Calculated properties

| formula | symmetry | method | result | expt. |
|---|---|---|---|---|
| Y4Sb3Te | Pmmm, orthorhombic | PBEsol+SOC | electron-phonon coupling strength 0.19; proportion of the total e-ph coupling strength λ carried by the three lowest-lying branches 13 %; superconducting critical temperature T_c 0.00 K; T_c (anisotropic) 0.00 K; electronic specific heat coefficient γ including electron-phonon enhancement 5.8 mJ/(K² mol of formula units); density of states at the Fermi level for both spins 0.26 per eV per atom | - |
| ScPdSi | Pnma | r2SCAN meta-GGA | electron-phonon coupling strength 0.62; proportion of the total e-ph coupling strength λ carried by the three lowest-lying branches 29 %; superconducting critical temperature T_c 2.6 K; T_c (anisotropic) 2.8 K; McMillan superconducting critical temperature 2.9 K; Tc (Allen-Dynes) 3.0 K | superconducting temperature 1.7 K (by resistivity and heat capacity, on a polycrystal) |
| Ni2BaSi2 | Cmcm, orthorhombic | r2SCAN meta-GGA | electron-phonon coupling strength 0.21; proportion of the total e-ph coupling strength λ carried by the three lowest-lying branches 14 %; superconducting critical temperature T_c 0.00 K; T_c (anisotropic) 0.00 K; electronic specific heat coefficient γ including electron-phonon enhancement 4.5 mJ/(K² mol of formula units); density of states at the Fermi level for both spins 0.32 per eV per atom | - |
| Ir2HfAl | I4/mmm | r2SCAN meta-GGA | electron-phonon coupling strength 0.24; proportion of the total e-ph coupling strength λ carried by the three lowest-lying branches 69 %; superconducting critical temperature T_c 0.00 K; T_c (anisotropic) 0.00 K; electronic specific heat coefficient γ including electron-phonon enhancement 2.1 mJ/(K² mol of formula units); density of states at the Fermi level for both spins 0.18 per eV per atom | - |
| Al3Ru2 | I4/mmm, tetragonal | r2SCAN meta-GGA | electron-phonon coupling strength 0.17; proportion of the total e-ph coupling strength λ carried by the three lowest-lying branches 43 %; superconducting critical temperature T_c 0.00 K; T_c (anisotropic) 0.00 K; electronic specific heat coefficient γ including electron-phonon enhancement 3.2 mJ/(K² mol of formula units); density of states at the Fermi level for both spins 0.23 per eV per atom | - |
| NbPd8 | I4/mmm | r2SCAN meta-GGA | electron-phonon coupling strength 0.17; proportion of the total e-ph coupling strength λ carried by the three lowest-lying branches 26 %; superconducting critical temperature T_c 0.00 K; T_c (anisotropic) 0.00 K; electronic specific heat coefficient γ including electron-phonon enhancement 15 mJ/(K² mol of formula units); density of states at the Fermi level for both spins 0.62 per eV per atom | - |
| Sn3Pt2IrY3 | P-62m, hexagonal | PBEsol+SOC | electron-phonon coupling strength 0.28; proportion of the total e-ph coupling strength λ carried by the three lowest-lying branches 24 %; superconducting critical temperature T_c 0.00 K; T_c (anisotropic) 0.00 K; electronic specific heat coefficient γ including electron-phonon enhancement 12 mJ/(K² mol of formula units); density of states at the Fermi level for both spins 0.46 per eV per atom | - |
| Ga4Mg4Ca3 | Immm, orthorhombic | r2SCAN meta-GGA | electron-phonon coupling strength 0.43; proportion of the total e-ph coupling strength λ carried by the three lowest-lying branches 27 %; superconducting critical temperature T_c 0.42 K; T_c (anisotropic) 0.49 K; McMillan superconducting critical temperature 0.50 K; Tc (Allen-Dynes) 0.50 K | - |
| GaPtZr | P-62c, hexagonal | r2SCAN meta-GGA | electron-phonon coupling strength 0.51; proportion of the total e-ph coupling strength λ carried by the three lowest-lying branches 20 %; superconducting critical temperature T_c 1.1 K; T_c (anisotropic) 1.1 K; McMillan superconducting critical temperature 1.2 K; Tc (Allen-Dynes) 1.2 K | - |
| Mg2Si | Pnma, orthorhombic | r2SCAN meta-GGA | electron-phonon coupling strength 0.23; proportion of the total e-ph coupling strength λ carried by the three lowest-lying branches 28 %; superconducting critical temperature T_c 0.00 K; T_c (anisotropic) 0.00 K; electronic specific heat coefficient γ including electron-phonon enhancement 1.0 mJ/(K² mol of formula units); density of states at the Fermi level for both spins 0.12 per eV per atom | - |
| YRh2GeSi | I4mm | r2SCAN meta-GGA | electron-phonon coupling strength 0.38; proportion of the total e-ph coupling strength λ carried by the three lowest-lying branches 25 %; superconducting critical temperature T_c 0.22 K; T_c (anisotropic) 0.28 K; McMillan superconducting critical temperature 0.26 K; Tc (Allen-Dynes) 0.26 K | - |
| Y4AsP2S | P2/m, monoclinic | r2SCAN meta-GGA | electron-phonon coupling strength 0.19; proportion of the total e-ph coupling strength λ carried by the three lowest-lying branches 10 %; superconducting critical temperature T_c 0.00 K; T_c (anisotropic) 0.00 K; electronic specific heat coefficient γ including electron-phonon enhancement 4.6 mJ/(K² mol of formula units); density of states at the Fermi level for both spins 0.21 per eV per atom | - |